| compound | cell volume [Å³], measured |
|---|---|
| ZnCr2O4 (cubic spinel, Fd-3m, Z = 8, powder, 300 K, X-ray diffraction) | 575.3 |
| TiO2 (anatase, I41/amd, Z = 4) | 136.8 |
| AgHg2AsO4 (Pbam, Z = 4, diffraction) | 524.1 |
| ThAl3 (hexagonal, P63/mmc, 8 atoms per cell) | 168.2 |